First-principles data

Task: estimate the r²SCAN+rVV10 result for calcium triphosphide (space group P1̄).
Answer: ρ_calc 2.76 g cm⁻³, formation energy with respect to competing phases -34 meV atom⁻¹, cohesive energy (E_coh) 3.98 eV atom⁻¹ and DOS(EF) 0.01 per eV per atom

Task: estimate the LDA result for GaAlIn₄P₄As₂ (space group C222).
Answer: CBM effective mass 0.06 m0

Q: What does r²SCAN give for Ti₂Hf₄C (space group P3̄m1)?
A: The net spin moment is 0.0 μB per atom.

Q: What does r²SCAN give for brannerite-type zinc metavanadate (space group C2/m) (-2.4% uniaxial strain along [010])?
A: The cell volume per atom is 11 Å³ per atom.
As measured, unstrained ZnV2O6 (C2) has a volume of 11.07 Å³/atom (diffraction).

Q: What does r²SCAN+rVV10 give for BaSr3Nb2Mo2O12 (space group P-4)?
A: The ρ_calc is 6.15 g cm⁻³, the cohesive energy (E_coh) is 6.36 eV atom⁻¹ and the DOS(EF) is 0.042 per eV per atom.

Q: What does r²SCAN give for MgLi₂Cl₄ (space group Cmmm)?
A: The self-trapping energy EST of a hole is 0.95 eV and the self-trapped hole level depth is 2.61 eV.

Q: What does PBEsol give for Pd₂Mg₃Ca (space group P6/mmm)?
A: The cell volume per atom is 20 Å³ per atom.

Task: estimate the HSE06 result for rutile stannic oxide (space group P4₂/mnm).
Answer: theoretical largest energy gap near the Fermi level 2.350 eV and theoretical HOMO-LUMO energy gap ΔEHL 2.350 eV
When it is measured, the band gap is 3.7 eV (rutile, 0 K).

Q: What does HSE06 give for lithium antimonate (space group Pnna)?
A: The theoretical direct gap Eg^dir is 4.28 eV.

Q: What does r²SCAN give for InBSb₂ (space group P4̄m2)?
A: The cell volume per atom is 26 Å³ per atom.

Q: What does r²SCAN give for UThBiN₂ (space group P4/nmm)?
A: The ρ_calc is 10.92 g cm⁻³, the cohesive energy (E_coh) is 6.21 eV atom⁻¹ and the DOS(EF) is 0.50 per eV per atom.

Q: What does r²SCAN give for ThNi9Si4 (space group Ima2)?
A: The cell volume per atom is 12 Å³ per atom.

Q: What does PBEsol give for ordered AlP₀.₂₅Sb₀.₇₅ (space group Pmm2)?
A: The E_form is -0.2 eV atom⁻¹.

Task: estimate the r²SCAN+rVV10 result for RbICl (space group I4/mmm).
Answer: low-frequency dielectric constant 8

Task: estimate the PBEsol result for Al₂GaP₂Sb (space group I4̄m2) (remark: doubtful).
Answer: mean clamped-ion dielectric constant 10.97, isotropic average of the lattice thermal conductivity tensor at 300 K 21.52 W/(m K), lattice thermal conductivity κ⊥ (normal to c) at 300 K 25.84 W/(m K), direction-averaged lattice contribution to the thermal conductivity at 300 K with every element isotopically pure 22.04 W/(m K) and direction-averaged n(0) 3.312

Task: estimate the r²SCAN+D3(BJ) result for a sheet of Sn₂ZrS₆ (space group C2/m) (1 layer).
Answer: energy of cleavage 0.3 J m⁻²

Task: estimate the PBEsol result for ZnCu₃Ca₂Si₄ (space group P4̄m2).
Answer: E_form -0.4 eV atom⁻¹

Task: estimate the PET-OMat, quasi-harmonic to first order (on a structure that the potential relaxed and DFT didn't) result for protactinium (space group Fm3̄m).
Answer: direction-averaged linear CTE at 300 K (MLIP) 7.6 10⁻⁶/K, mean linear thermal expansion coefficient from 300 to 1000 K predicted by a machine-learning potential 7.7 10⁻⁶/K, average Grüneisen parameter at 300 K from a machine-learning potential 1.12, linear thermal expansion coefficient along the a axis at 300 K from a machine-learning potential 7.6 10⁻⁶/K, linear thermal expansivity parallel to b at T = 300 K (machine-learned force field) 7.6 10⁻⁶/K and αc (300 K, MLIP) 7.6 10⁻⁶/K
Experimentally, Pa (I4/mmm) has a linear thermal expansion coefficient of 11.2 10⁻⁶/K (298 K) and a linear thermal expansion coefficient of 9.9 10⁻⁶/K (303 to 973 K). Experimentally, Pa (body-centred tetragonal, I4/mmm) has a linear thermal expansion coefficient of 9.7 10⁻⁶/K (298 K).

Task: estimate the LDA against the same mixture result for V₄C₂N (space group P4₁22) (compare: mixture).
Answer: LDA energy relative to the mixture of competing phases 38 meV atom⁻¹

Task: estimate the PBEsol result for hafnon (hafnium orthosilicate) (at 12 GPa).
Answer: theoretical Eg (direct) 6.127 eV

Q: What does PBEsol+DMFT at 600 K with a fixed double counting give for Ir₃Mn₃Ge₂B (space group P6̄2m) (double counting: fixed, kelvin: 600)?
A: The magnetic-ion PDOS normalized to the total DOS at the poorer DMFT gap edge (0 when the gap is absent or determined by a wide band) is 0.0 %.

Q: What does PET-OMAD-S (machine-learned potential) give for tetragonal calcium disilicide (remark: without LO-TO splitting)?
A: The maximum zone-center phonon frequency (no LO-TO splitting) is 478 cm⁻¹.
Measurements on CaSi2 (layered Zintl phase, R-3m) find a highest zone-centre phonon of 415 cm⁻¹ (powder, Raman spectroscopy).

Q: What does LDA give for Hf₂PbBaO₆ (space group P4/mmm)?
A: The CBM effective mass is 0.85 m0.

Q: What does r²SCAN give for Cu₂BaO₄ (space group I4₁/a)?
A: The ε∞ is 8.26, the wavenumber of the lowest optical phonon at the Γ point is 111 cm⁻¹ and the highest optical phonon frequency for q → 0 including the nonanalytic term is 676 cm⁻¹.

Q: What does HSE06@PBE give for calcium cyanamide (space group R3̄m)?
A: The theoretical energy gap is 4.8 eV.

Q: What does PBE give for PtZr (space group P6₃/mmc)?
A: The net spin moment is 0.0 μB per atom.

Task: estimate the PBE+D3(BJ) result for a sheet of ordered Hf₀.₇₅Zr₀.₂₅Se₂ (space group P2/m) (1 layer).
Answer: energy of cleavage 0.4 J m⁻²

Q: What does PBE give for MoZrN₂ (space group P6̄m2)?
A: The E_form is -0.9 eV atom⁻¹.

Q: What does r²SCAN+rVV10 give for CrKTe₂ (space group R3̄m)?
A: The net spin moment is 0.8 μB per atom.

Q: What does LDA give for 1:1:1 F/H/NH₂-terminated 3C-SiC(111) (Si face) (remark: counted from the hydrogen-terminated face)?
A: The induced surface stress Δσs is 0.0655 N/m.

Task: estimate the PBEsol result for wurtzite cadmium telluride (remark: without LO-TO splitting).
Answer: maximum zone-center phonon frequency (no LO-TO splitting) 145 cm⁻¹
When CdTe (F-43m) is measured, the highest zone-centre phonon is 141 cm⁻¹ (Raman scattering).

Task: estimate the PBEsol result for TaWC (space group R3m).
Answer: Debye temperature derived from elastic moduli 350.6 K